Computed values

Compound & Symmetry & System & experiment & Method & Remark & Result \\
\hline
ThCu$_2$In & No. 194 & - & - & r2SCAN & - & PDOS(E$_F$) of thorium 6d orbitals per eV per atom of Th 0.83; PDOS(E$_F$) of thorium 5f orbitals per eV per atom of Th 0.26; PDOS(E$_F$) of copper 3d orbitals per eV per atom of Cu 0.11; PDOS(E$_F$) of indium 5s orbitals per eV per atom of In 0.016; PDOS(E$_F$) of indium 5p orbitals per eV per atom of In 0.75 \\
Cu$_3$Zn$_2$Al$_8$ & No. 65 & - & - & r2SCAN & - & Im ε$_{inter}$ at ħω = 3 eV 21; Im ε$_{inter}$ at ħω = 5 eV 4.3 \\
SmAuSn(10$\bar{1}$0) slab & No. 186 & outermost layer AuSn, subsurface 2 Sm & - & r2SCAN & - & WF 4.48 eV \\
Sr6YGa(BO3)6 & R-3 & holes & - & r2SCAN + spin-orbit coupling & The holes are so heavy that they may hop rather than move in bands, which the calculation assumes & Seebeck coefficient α for a doping density of 1e+18/cm³ at 300 K 816 μV/K; Seebeck coefficient α for a doping density of 1e+19/cm³ at 300 K 618 μV/K; Seebeck coefficient α for a doping density of 1e+20/cm³ at 300 K 419 μV/K; Seebeck coefficient α for a doping density of 1e+21/cm³ at 300 K 223 μV/K \\
CaMg$_3$SnN$_4$ & No. 8 & - & - & r2SCAN & - & softest optical mode frequency at q = 0 (negative if unstable) 61.21 cm^-1; ⟨ε$_∞$⟩ 5.659; orientationally averaged refractive index in the long-wavelength limit 2.379 \\
Cd$_4$SSe$_2$Te & No. 123 & - & - & PBEsol & - & softest optical mode frequency at q = 0 (negative if unstable) 14.14 cm^-1 \\
Cu$_4$PtAl$_5$ & No. 123 & in the Ir$_4$PtAl$_5$ lattice & - & LDA & - & density of electronic states g(E) within roughly 0.2 eV on either side of the Fermi level 0.313 states/eV per atom \\
TlMnVBr$_6$ & No. 5 & - & - & r2SCAN+U+rVV10 & - & closest V–Br contact distance 2.54 angstrom; closest Mn–Br contact distance 2.67 angstrom; closest Tl–Br contact distance 3.23 angstrom \\
La$_8$CoRh$_3$ & No. 166 & - & - & r2SCAN & - & V/N 31.6 Å³ per atom \\
Ta2Nb4Si3C3 & C2/c & - & - & r2SCAN & - & ρλ along the worst axis 19.8 ×10⁻¹⁶ Ω m² \\
Rb$_4$ThO$_4$ & No. 12 & temperature: 300 K & - & r2SCAN & - & median speed of heat-carrying phonons along the highest-κ direction 1.6 km/s; median phonon lifetime (heat-carrying modes, κ$_{max}$ direction) 8.0 ps \\
La$_2$Pd$_4$InGe$_3$ & No. 115 & - & - & r2SCAN & - & shear modulus 32.9 GPa; Young's modulus 89.7 GPa; Poisson's ratio 0.37; mass density 8.52 g/cc; bulk modulus 110 GPa; universal anisotropic index 0.85 \\
MnNiRh2 & P4/mmm & - & - & r2SCAN & - & ρλ along the worst axis 9.21 ×10⁻¹⁶ Ω m² \\
Ti$_3$Pt(210) slab & No. 223 & - & - & r2SCAN & - & E$_{surf}$ 2.20 J m⁻² \\
Rb$_2$HgNp$_3$S$_8$ & No. 160 & - & - & r2SCAN+rVV10 & - & ab-plane hole mass 18 m_e; m*$_h$,∥c 20 m_e \\
Al2B6N5P3 & P3m1 & - & - & MACE-MPA-0 (machine-learned potential) & - & V/N 9.4 Å³ per atom \\
Ba3AlHO4 & Pnma & at 300 K & - & r2SCAN & - & third- to second-order force ratio F$_3$/F$_2$ in percent at classical thermal displacements 17; percentage contribution of four-phonon processes to the scattering of heat-carrying phonons 8; Wigner coherence term as a percentage of total κ$_L$ 17 \\
La$_4$N$_2$Te$_3$ & No. 12 & temperature: 600 K & - & r2SCAN+rVV10 & - & κ-weighted median phonon group velocity for transport along the least conductive direction 1.2 km/s; median lifetime of the phonons responsible for heat conduction along the hardest heat-flow direction 5.2 ps \\
CaGdO$_2$ & No. 166 & - & - & BEEF-vdW & - & V/N 14.7 Å³ per atom \\
stannite-type silver zinc tin sulfide & - & - & - & HSE06 & without LO-TO splitting & highest-frequency Γ mode without LO–TO splitting 344 cm^-1 \\
BaPt$_4$P$_6$ & No. 15 & - & - & r2SCAN shifted to the HSE06 gap & - & computed offset of the absorption onset above the band gap 0.31 eV; direct optical absorption onset E$_{onset}$ at 10 μm⁻¹ 1.92 eV; optical absorption coefficient for vertical transitions at a wavelength of 589 nm 16 per μm; maximum theoretical PV efficiency for a 0.5-micrometer-thick absorber (direct absorption only) 23.7 % \\
Pd3BBi & Pm-3m & - & - & r2SCAN & - & bare Drude plasma energy 5.04 eV; first (lowest) plasmon energy 13.80 eV; α$_s$ (opaque sample) 45 %; visible transmittance T$_{vis}$ at a film thickness of 10 nm 18 %; ⟨ε$_2$^inter⟩ (800–2500 nm) 22 \\
Ba$_2$HgNpS$_6$ & No. 14 & - & - & r2SCAN+rVV10 & - & barium electric field gradient (V$_{zz}$) -4.94 ×10²¹ V/m²; Ba-site field-gradient asymmetry parameter 0.52; magnitude of e²qQ/h at the Ba site 28.2 MHz; highest NQR transition frequency for Ba 14.7 MHz \\
Zn$_2$BeO$_3$ & No. 36 & temperature: 600, bands: hse06, carriers: electrons, doping: 19 & - & AMSET without the carriers' screening of phonons (r2SCAN's bands fitted to HSE06's, with spin-orbit coupling) & - & Seebeck coefficient calculated with AMSET at 600 K and an electron concentration of 10¹⁹ cm⁻³ -221 μV/K; peak n-type thermoelectric power factor S²σ at 600 K from AMSET 2.2 μW/(cm K²); AMSET power factor at 600 K and optimal electron doping along the most favourable axis 2.2 μW/(cm K²); best-to-worst-axis S²σ ratio at 600 K from AMSET, at the electron concentration that maximizes the best-axis S²σ 1.1; peak dimensionless figure of merit for electron carriers at 600 K with an assumed phonon thermal conductivity κ$_{ph}$ 0.11 \\
Ba$_3$CaSn$_2$(011) slab & No. 72 & outermost layer Sn, subsurface Ba, from the bulk band edges & - & r2SCAN & - & surface IP 3.00 eV \\
ZrNbCu2Si4 & P4mm & - & - & r2SCAN & - & small-sphere absorption in water over the 400–700 nm range 11 μm²/μm³; small-sphere absorption in water over the 700–1350 nm range 3.5 μm²/μm³ \\
2H-tungsten disulfide & - & - & smallest direct gap = 1.97 eV (roughly, as the A exciton's energy, at an unstated temperature, by spectroscopic ellipsometry, on exfoliated multilayer flakes) & GW (G0W0@PBEsol) & - & computed lowest direct band-gap energy E$_{dir}$ 2.282 eV \\
LaCu4Al6 & P-6m2 & - & - & r2SCAN & - & V/N 15.8 Å³ per atom \\
Zn$_6$GaAl$_5$ & No. 65 & - & - & r2SCAN & - & small-sphere absorption in water over the 400–700 nm range 4.7 μm²/μm³; small-sphere absorption in water over the 700–1350 nm range 0.95 μm²/μm³ \\
Tl$_2$SbCl$_5$ & No. 5 & - & - & r2SCAN+rVV10 & - & ΔH$_f$ -1.11 eV atom⁻¹ \\
ScTaB$_2$ & No. 38 & - & - & SevenNet-l3i5 (machine-learned potential) & - & softest optical mode frequency at q = 0 (negative if unstable) 197.5 cm^-1 \\
BaTiTe$_3$ & No. 156 & - & - & HSE06 & doubtful & computed band gap 0.71 eV \\